Calculations on BaCa in #129 with DFT (r2SCAN) (remark: metallic, and in good metals electrons carry most of the heat) yield a K/G of 1.79, a longitudinal elastic wave velocity (vl) of 2.68 km/s, a transverse elastic wave velocity vt of 1.51 km/s, a Debye-averaged speed of sound of 1.68 km/s, a Debye characteristic temperature of 132 K and a lower limit of lattice thermal conductivity of 0.22 W m-1 K-1.
Calculations on Mn4CrF10 in R-3m with r2SCAN+U yield a Vzz(Cr) of 12.1 ×10²¹ V/m², an electric field gradient asymmetry η at the chromium nucleus of 0.11, a magnitude of the Cr quadrupole coupling constant of 43.8 MHz and a max. NQR freq. (Cr) of 22.0 MHz.
Calculations on Fe11Ga13O32 in #2 with r2SCAN+U yield a shortest Ga–O bond length of 1.84 Å and a shortest Fe–O bond length of 2.01 Å.
With HSE06+SOC, we obtain for holes in PdS2 in C2/m a peak τ-scaled power factor σS²/τ at room temperature of 7.7 ×10¹⁰ W/(m K² s), a peak τ-scaled power factor σS²/τ at 600 K of 21 ×10¹⁰ W/(m K² s) and a peak τ-scaled power factor σS²/τ at 900 K of 32 ×10¹⁰ W/(m K² s).
With DFT (r2SCAN), we obtain for Ca2MgRh4Ga3 in #115 an unscreened Drude plasma energy of 3.38 eV, a minimum principal-axis bare plasma energy ħω_p,min of 2.72 eV, an energy of the lowest plasmon mode of 12.71 eV, a plasmonic figure of merit −ε′/ε″ at 633 nm of 0.37, a solar absorptance at zero transmittance of 37 % and a T_vis of a 10 nm film of 28 %.
With r2SCAN+rVV10, we obtain for a (001) slab of Co4AgSe8 in #216 (slab thickness = 14.9 Å) (remark: doubtful: it includes the strain energy of another functional's geometry) a surface formation energy of 0.55 J/m^2.
With DFT (r2SCAN), we obtain for YScPdAg in #99 an interband part of Im ε(ω) at a photon energy of 0.5 eV of 43, an interband part of Im ε(ω) at a photon energy of 0.75 eV of 20, an interband part of Im ε(ω) at a photon energy of 1 eV of 13, an interband part of Im ε(ω) at a photon energy of 1.25 eV of 10, an interband part of Im ε(ω) at a photon energy of 1.5 eV of 7.8 and an interband part of Im ε(ω) at a photon energy of 2 eV of 7.7.
Calculations on Ce6Os2Pb in #12 with DFT (r2SCAN) yield a Vzz(Pb) of -11.6 ×10²¹ V/m².
With DFT (r2SCAN), we obtain for CrFeNi in #107 a chromium 3d occupation number per atom of 5.2, a band center ε_3d − EF of occupied Cr states of -2.29 eV, an iron 3d occupation number per atom of 6.6, a band center ε_3d − EF of occupied Fe states of -3.43 eV, a nickel 3d occupation number per atom of 8.8 and a band center ε_3d − EF of occupied Ni states of -2.11 eV.
With DFT (r2SCAN), we obtain for Y6NiIr5 in #65 an unscreened plasma frequency of 4.14 eV, a vF,rms of 6.09 ×10⁵ m/s, a product of resistivity and mean free path of 19.0 ×10⁻¹⁶ Ω m², a minimum plasma frequency of 4.07 eV, a highest plasma frequency ωp in any direction of 4.22 eV and a resistivity × MFP along the best axis of 17.7 ×10⁻¹⁶ Ω m².
Calculations on BaAg3In3 in #59 with DFT (r2SCAN) yield a L* value of 82, a colour parameter a* of 2, a CIELAB b* of -1 and a chroma C* of 3.
With r2SCAN+rVV10 with HSE06 band edges, we obtain for a film of MgBr2(0001) on GeAsSe(001) a valence band lineup (MgBr2 measured from GeAsSe) of -1.91 eV and a conduction band lineup (MgBr2 measured from GeAsSe) of 1.27 eV.
With MACE-MPA-0 (machine-learned potential), we obtain for CdSnGe2O6 in R3 (remark: doubtful: it includes the strain energy of another functional's geometry) a formation enthalpy of -1.55 eV atom⁻¹.
Calculations on a Ba-on-Ni antisite defect in hexagonal perovskite barium nickel trioxide with r2SCAN with HSE06 band edges yield a (+1/0) charge transition level above the VBM of 1.69 eV, a (+1/0) charge transition level below the CBM of 1.56 eV, a (0/-1) charge transition level above the VBM of 1.99 eV and a (0/-1) charge transition level below the CBM of 1.26 eV.
With DFT (r2SCAN), we obtain for TbIrSi in #62 an elastic stiffness constant C11 of 261 GPa, an elastic stiffness constant C12 of 83.2 GPa, an elastic stiffness constant C13 of 127 GPa, an elastic stiffness constant C22 of 257 GPa, an elastic stiffness constant C23 of 125 GPa and an elastic stiffness constant C33 of 178 GPa.
In the lab, Ca3Fe2Ge3O12 (Ia-3d) shows a refractive index of 1.932 (powder, at 589 nm, grain immersion). With r2SCAN+U and HSE06, we obtain for Ca3Fe2Ge3O12 in #230 an ε∞ of 3.72, an ionic dielectric constant of 7.86, an optical index n of 1.93, an optical anisotropy Δn of 0.000, a below-gap reflectance of 0.101 and a high-frequency polarizability α∞ of 26.7 Å³ per formula unit.
With SevenNet-0 (machine-learned potential), we obtain for Ba4InO in #88 a volume of 47.5 Å^3/atom.
With r2SCAN+rVV10, we obtain for melt-quenched amorphous Si15.3Y14.2Al9.8O48.5N12.1 (remark: a learned potential made the glass) a vibrational specific heat (harmonic, T = 100 K) of 0.208 kJ/(kg K), a vibrational specific heat (harmonic, T = 150 K) of 0.330 kJ/(kg K), a vibrational specific heat (harmonic, T = 200 K) of 0.429 kJ/(kg K), a vibrational specific heat (harmonic, T = 250 K) of 0.509 kJ/(kg K), a vibrational specific heat (harmonic, T = 300 K) of 0.573 kJ/(kg K) and a vibrational specific heat (harmonic, T = 400 K) of 0.662 kJ/(kg K).
Calculations on LaScSi in #129 with DFT (r2SCAN) yield a mean Bader atomic volume of lanthanum of 27.3 Å^3, a mean Bader atomic volume of scandium of 13.8 Å^3 and a mean Bader atomic volume of silicon of 35.6 Å^3.
Calculations on Ta3Mo5 in Imm2 (at 4 GPa) with optB88-vdW yield a density of states within about 0.2 eV of the Fermi energy of 0.485 states/eV per atom.
Calculations on Rh6Ga5Al in #71 with DFT (r2SCAN) yield a Vzz(Al) of 0.01 ×10²¹ V/m².
Calculations on ZnIn2SnO6 in #146 with DFT (r2SCAN) yield a volume of 12.1 Å^3/atom.
Calculations on NaPbIF2 in Cmcm with DFT (r2SCAN) yield a formation enthalpy of -2.18 eV atom⁻¹.
Calculations on V2Fe5 in #139 with DFT (r2SCAN) yield a d ln μ/d ln V of the magnetic moment μ of 1.33 and a modulus of hydrostatic compression of 155 GPa.
With DFT (r2SCAN), we obtain for SrAu5Al3 in #63 a gold 5d occupation number per atom of 9.6, a band center ε_5d − EF of occupied Au states of -5.25 eV, an aluminum 3p occupation number per atom of 2.5 and a band center ε_3p − EF of occupied Al states of -3.64 eV.
Calculations on Ba2SrCu in #63 with r2SCAN+rVV10 yield a net spin moment of 0.07 μ_B/atom.
Calculations on HfTaVO6 in #102 with r2SCAN+U yield an average phonon frequency of the Hf atoms of 150 cm⁻¹, an average phonon frequency of the Ta atoms of 168 cm⁻¹, an average phonon frequency of the V atoms of 287 cm⁻¹ and an average phonon frequency of the O atoms of 443 cm⁻¹.
Calculations on BiAlO3 in #148 (at the lattice parameters of BiGaO3) with HSE06+D3(BJ) yield a minimum optical phonon frequency ω_min at the Γ point (imaginary modes negative) of 110.4 cm⁻¹.
With hybrid DFT (HSE06), we obtain for LiBe4P3 in #166 a calculated Eg^dir of 2.74 eV and a bandgap calculated with spin–orbit coupling (SOC) of 1.43 eV.
With hybrid DFT (HSE06), we obtain for I-copper tungsten selenide a calculated energy band gap of 2.05 eV.
Calculations on TaRuFeAl in #216 with N12 yield a bulk modulus B of 249 GPa.
Calculations on the Ti3Ga/AlGaN2(000-1) metal-semiconductor junction with DFT (r2SCAN) yield an interfacial energy γ of -1.23 J/m^2.